First-principles data

- Al4As3Sb (R3m), on the lattice of Ga4As3Sb: DFT (PBEsol) lowest q = 0 optical phonon frequency ν$_{opt}$ (minus sign if imaginary) 45.56 1/cm
- cordylite-(Ce) NaBaCe$_2$(CO$_3$)$_4$F: r²SCAN+U E$_{VBM}$ − E$_{VBM}$(opposite spin) 1.75 eV, fully spin-polarised energy range at the bottom of the conduction band 0.89 eV
- TlCoTaS3 (P21/m): DFT (r2SCAN) Co spin moment magnitude (with SOC) 1.44 μB, Ta spin moment magnitude (with SOC) 0.17 μB, total spin magnetization with SOC 1.22 μB per formula unit
- C6H15BaO13P3 (P-1): r²SCAN+rVV10 bulk-to-shear modulus ratio 2.64, longitudinal speed of sound 4.33 km/s, transverse elastic wave velocity v$_t$ 2.17 km/s, mean sound velocity v$_m$ 2.43 km/s, Debye temperature θ$_D$ 337 K, minimum lattice thermal conductivity κ$_{min}$ 1.0 W/(m K)
- Sr2PrSbO6 (P21/c): DFT (r2SCAN) vib. free energy (50 K) 55 meV atom⁻¹, vib. free energy (100 K) 53 meV atom⁻¹, vib. free energy (200 K) 41 meV atom⁻¹, vib. free energy (298 K) 20 meV atom⁻¹, vib. free energy (600 K) -81 meV atom⁻¹, vib. free energy (1000 K) -272 meV atom⁻¹
- ScAgAuZn (F-43m, No. 216): DFT (r2SCAN) 450 nm reflectance 34 %, 550 nm reflectance 47 %, 633 nm reflectance 65 %, 650 nm reflectance 69 %
- K$_3$AlAs$_2$ (P-1, No. 2): r²SCAN+rVV10 mean K Bader volume 24.1 Å³, mean Al Bader volume 10.2 Å³, mean As Bader volume 51.4 Å³
- SrZnTeO$_5$ (C2/c, No. 15), conduction electrons: HSE06 with spin–orbit coupling absolute Seebeck coefficient S(T = 600 K) at doping level N = 1e+18 cm⁻³ -456 uV/K, absolute Seebeck coefficient S(T = 600 K) at doping level N = 1e+19 cm⁻³ -262 uV/K, absolute Seebeck coefficient S(T = 600 K) at doping level N = 1e+20 cm⁻³ -100 uV/K
- iodine trifluoride (IF$_3$) (Pnma, No. 62): r²SCAN+rVV10 mean I Bader volume 23.0 Å³, mean F Bader volume 14.1 Å³
- double perovskite barium zinc tungstate, keeping the Sr$_2$ZnWO$_6$ lattice: DFT (r2SCAN) mean nearest-neighbour (NN) spacing 2.110 Å, average Ba-site bond length (12 nearest neighbors) 2.817 Å
- SrIn2Se4 (Fddd), La on Sr's site, site 8a at 0.12 0.12 0.12: r²SCAN+rVV10 with HSE06 band edges (remark: further charges may be stable) number of unpaired electrons in the +1 charge state 0.00, number of unpaired electrons in the 0 charge state 1
- GaOF (P4$_1$2$_1$2, No. 92): DFT (r2SCAN) root-mean-square displacement of Ga along one axis at 0 K 0.038 Å, root-mean-square displacement of O along one axis at 0 K 0.054 Å, root-mean-square displacement of F along one axis at 0 K 0.060 Å
- BaPtGa$_3$ (I4mm, No. 107), (100) facet, film 13.4 angstroms in thickness: DFT (r2SCAN) surface energy σ 0.9 J m-2
- Cs$_4$KTl$_3$Br$_8$ (R-3m, No. 166): r²SCAN+rVV10 energy separation between the two highest valence bands 0.00 eV
- Ta$_5$Ru (C2/m, No. 12): DFT (r2SCAN) modulus of rigidity 88.5 GPa, modulus of elasticity in tension 235 GPa, Poisson's ratio σ 0.33, density ρ 16.2 g cm⁻³, hydrostatic bulk modulus 225 GPa, universal anisotropy factor A$_U$ 0.05
- Ca$_3$ZnON$_2$ (P4/mmm, No. 123), p-type carriers: HSE06 with spin–orbit coupling absolute Seebeck coefficient S(T = 900 K) at doping level N = 1e+18 cm⁻³ 695 uV/K, absolute Seebeck coefficient S(T = 900 K) at doping level N = 1e+19 cm⁻³ 498 uV/K, absolute Seebeck coefficient S(T = 900 K) at doping level N = 1e+20 cm⁻³ 301 uV/K, absolute Seebeck coefficient S(T = 900 K) at doping level N = 1e+21 cm⁻³ 115 uV/K
- BaMg$_2$S$_3$ (Cmcm, No. 63): DFT (r2SCAN) density ρ 2.97 g cm⁻³, energy relative to competing phases 202 meV atom⁻¹
- Pt$_2$PdIn (P2$_1$/m, No. 11): DFT (r2SCAN) average volume per atom 16 Å³/atom
- cubic GaSb (110) on a cubic NaBr (100) substrate: r²SCAN+rVV10 with HSE06 band edges valence band offset of GaSb with respect to NaBr 2.73 eV, conduction band offset of GaSb with respect to NaBr -1.99 eV
- LiNi$_7$ (Fm-3m, No. 225): DFT (PBEsol) elastic stiffness coefficient c$_{44}$ 139.5 GPa, highest spin moment of any atom 0.575 μB, Poisson's ratio (Voigt–Reuss–Hill average) 0.288, speed of sound (longitudinal, polycrystalline) 6.187 km/s, shear sound speed (polycrystalline) 3.373 km/s, θ$_D$ from elastic constants 514.4 K
- Rh$_4$Zn$_3$Ge (I4/mmm, No. 139): DFT (r2SCAN) Rh 4d projected DOS at the Fermi level (states/eV per Rh atom) 0.42, Zn 3d projected DOS at the Fermi level (states/eV per Zn atom) 0.013, Ge 4s projected DOS at the Fermi level (states/eV per Ge atom) 0.030, Ge 4p projected DOS at the Fermi level (states/eV per Ge atom) 0.14
- Ra$_2$PmPtO$_6$ (Fm-3m, No. 225): DFT (r2SCAN) nearest-neighbour Pt–O distance 1.99 Å, nearest-neighbour Pm–O distance 2.30 Å, nearest-neighbour Ra–O distance 3.03 Å
- manganese dioxide (MnO$_2$) (R-3m, No. 166): r²SCAN+U+rVV10 average partial charge on manganese by Bader partitioning 2.00 e, average partial charge on oxygen by Bader partitioning -1.00 e
- SiO2 (P6322), -2.4% uniaxial strain along [0001]: non-SCC DFTB (tight binding) energy relative to the unstrained structure 6.027 meV atom⁻¹, axial stress under uniaxial loading (tensile positive) -5.378 GPa
- Tl$_2$MgCr$_3$F$_{12}$ (R-3m, No. 166): r²SCAN+U zz component of the Cr electric-field-gradient tensor in its principal axis system 1.96 ×10²¹ V/m², asymmetry parameter of the electric field gradient at Cr 0.23, magnitude of the Cr quadrupole coupling constant 7.12 MHz, highest-frequency Cr NQR line 3.59 MHz
- Sc$_3$IrAl$_3$Si$_2$ (P-62m, No. 189): DFT (r2SCAN) (remark: metallic, and in good metals electrons carry most of the heat) bulk-to-shear modulus ratio 1.35, longitudinal speed of sound 6.90 km/s, transverse elastic wave velocity v$_t$ 4.21 km/s, mean sound velocity v$_m$ 4.65 km/s, Debye temperature θ$_D$ 537 K, minimum lattice thermal conductivity κ$_{min}$ 1.3 W/(m K)
- α-cesium chloride (Pm-3m, No. 221), geometry from r2SCAN plus rVV10 nonlocal correlation: G0W0@PBE computed direct gap E$_g$^dir 8.03 eV [lab value: band gap 8.3 eV]
- CdIr$_2$O$_6$ (P-31m, No. 162): DFT (r2SCAN) energy above the convex hull 63 meV atom⁻¹, atomisation energy per atom 4.49 eV per atom, density ρ 8.90 g cm⁻³, heat of formation with spin-orbit effects included -0.918 eV per atom
- a-Sb$_{50}$Te$_{38}$Ga$_{12}$: r²SCAN with HSE06's shift (remark: a learned potential made the glass) refractive index at 1550 nm 5.313
- Ca$_2$N$_2$S (C2/c, No. 15): DFT (r2SCAN) valence-band separation E$_{v1}$ − E$_{v2}$ within the VBM spin channel 0.11 eV
- Cs5BaI8 (I-4): r²SCAN+rVV10 total spin magnetization with SOC 0.82 μB per formula unit
- Cu$_2$ZnMnS$_4$ (I-42m, No. 121): DFT (r2SCAN) spectral width of the hyperbolic regime 0.00 eV, absorptive part ε$_2$ of the interband dielectric function averaged from 800 to 2500 nm 11